With r2SCAN+rVV10, we obtain for Zr3Tl2N2 [P6_3mc] a formation energy per atom of -1.13 eV atom⁻¹.
Calculations on BiCu2BS4 [Ama2] with DFT-PBE yield a crystallographic density Dx of 5.49 g/cc, a ΔE vs. competing phases of 49 meV per atom and a cohesive energy per atom of 3.78 eV atom⁻¹.
Calculations on Ba2Pd [Pa-3] with DFT-r2SCAN yield a calculated band gap of 0.00 eV.
With DFT-r2SCAN, we obtain for Ba2CuSbO6 [Fm-3m] a crystallographic density Dx of 7.01 g/cc, a cohesive energy per atom of 4.76 eV atom⁻¹ and a total density of states (TDOS) at EF of 0.05 per eV per atom.
With DFT (LDA), we obtain for YAlN2 [P3m1] (+2% biaxial strain in the (0001) plane) a V/N of 14.0 Å3/atom.
With PET-OMat-S+D3(BJ) (machine-learned potential), we obtain for ordered Ga0.5Al0.5N [R3m] a lattice thermal conductivity (κxx + κyy + κzz)/3 at room temperature of 154.3 W/m-K, an in-plane (⊥ c) lattice thermal conductivity at room temperature of 171.3 W/m-K, a c-axis lattice thermal conductivity at room temperature of 120.4 W/m-K and a direction-averaged lattice contribution to the thermal conductivity at room temperature with every element isotopically pure of 167.8 W/m-K.
With r2SCAN, we obtain for 750 °C-grown Ge_(1−x)Si_x:Ga (x = 50%, Ga concentration 10^17.9 cm⁻³) (remark: an upper limit) a log10 of the number of compensating elementary charges per cm³ of 12.
With DFT-r2SCAN, we obtain for substitutional Au on the Mg site (Au_Mg) (site 3 of 3) in Mg2ZnO3 [P-6m2] (1 out of 16) a calculated max. energy gap near EF of 0.827 eV and a calculated HOMO-LUMO gap of 0.826 eV.
With DFT-r2SCAN, we obtain for U2RhGa8 [P4/mmm] a calculated band gap of 0.00 eV.
Calculations on NaBeAlF6 [F-43m] with DFT-r2SCAN yield a shear modulus G of 56 GPa and an E-modulus of 144 GPa.
Calculations on Rb2Pt [Fm-3m] with r2SCAN+rVV10 yield a V/N of 39.0 Å3/atom.
With DFT-r2SCAN, we obtain for genthelvite (Zn4Be3Si3O12S) a V/N of 11.6 Å3/atom.
With DFT-r2SCAN, we obtain for Rb2PdF5 [P4/mmm] a crystallographic density Dx of 4.01 g/cc, a ΔE vs. competing phases of 3 meV per atom and a cohesive energy per atom of 3.60 eV atom⁻¹.
Calculations on Tl3PO4 (trithallium phosphate) [P6_3] with DFT-HSE06 yield a calculated band gap of 3.43 eV.
With DFT-r2SCAN, we obtain for YCuSi [P-6m2] a magnetic moment of 0.00 μ_B/atom.
Calculations on Fe5Co7Si8 [Pm] with DFT-r2SCAN yield a maximum local moment m_max of 2.99 μ_B, a magnetization of 0.83 T, a spin polarization ratio at the Fermi energy (absolute value) of 99 % and a lowest energy among non-FM spin configurations, referenced to FM of 8 meV per magnetic atom.
Calculations on Th(PO2F2)(PO4) [P2_1/c] with r2SCAN+rVV10 yield a compression modulus of 37 GPa.
With DFT-PBEsol, we obtain for rock-salt strontium monoselenide [Fm-3m] ((001) plane strained biaxially by -3.6%) an E(ε) − E(0) of 34.82 meV per atom and a mean biaxial stress (tension positive) of -5.450 GPa.
With r2SCAN+rVV10, we obtain for orthorhombic hydrogen chloride a calculated smallest direct band-gap energy Eg,dir of 6.35 eV.
Calculations on rock-salt TiC [Fm-3m] with RPBE yield an average DOS within approximately ±0.4 eV of the Fermi level of 0.165 states/eV per atom, a ħω_p (directional average) of 3.578 eV and a product of resistivity and electron mean free path, averaged over directions of 23.67 10⁻¹⁶ Ω m².
When Bi2S3 (orthorhombic, Pnma) is measured, the band gap is 1.3 eV. With derived from HSE06 and from r2SCAN's bands fitted to HSE06's (with spin-orbit coupling), we obtain for Bi2S3 (bismuth sulphide) [R-3m] (temperature: 300, bands: hse06, carriers: electrons, doping: 19) a calculated band-gap energy (incl. SOC) of 0.67 eV.
With r2SCAN+rVV10, we obtain for SrMg5Sb2As2 [P-3m1] a crystallographic density Dx of 3.95 g/cc, a ΔE vs. competing phases of 39 meV per atom and a cohesive energy per atom of 3.09 eV atom⁻¹.
With r2SCAN+rVV10, we obtain for NaBaCeSbO6 [F-43m] a magnetic moment of 0.00 μ_B/atom.
With PBE+SOC, we obtain for ZnCu [P6_3/mmc] an average DOS within approximately ±0.2 eV of the Fermi level of 0.306 states/eV per atom.
With rev-vdW-DF2, we obtain for BaAlGe [P6_3/mmc] a magnetic moment of 0.00 μ_B/atom.
With r2SCAN+rVV10, we obtain for La2H5 [P4/mmm] a largest plasma energy ħω_p along any direction of 2.87 eV and a plasma frequency anisotropy (ωp,max − ωp,min) of 1.33 eV.
With MS2, we obtain for KAs4O6I [P6/mmm] a hole eff. mass (directional harmonic avg.) of 0.921 m_e.
Calculations on ordered TeI0.5Br0.5 [C2/m] with HSE06+D3 yield a calculated smallest direct band-gap energy Eg,dir of 1.46 eV and a crystallographic density Dx of 5.82 g/cc.
With HSE06@PBE, we obtain for α-germanium(II) telluride ((0001) plane strained biaxially by -1.6%) a calculated lowest direct band-gap energy E_dir of 1.067 eV.
Calculations on ordered Nb0.5Ta0.5 [Pm-3m] with PET-OMat-S (machine-learned potential) yield a V/N of 18.3 Å3/atom.
With DFT-PBE, we obtain for SrSnSe2 [R-3m] a calculated lowest direct band-gap energy E_dir of 1.075 eV.
Measurements on unstrained SiC (F-43m) find a volume of 10.35 Å³/atom (diffraction). With PET-OMat-S (machine-learned potential), we obtain for 3C-SiC [F-43m] (+2% uniaxial strain along [110]) a V/N of 10.6 Å3/atom.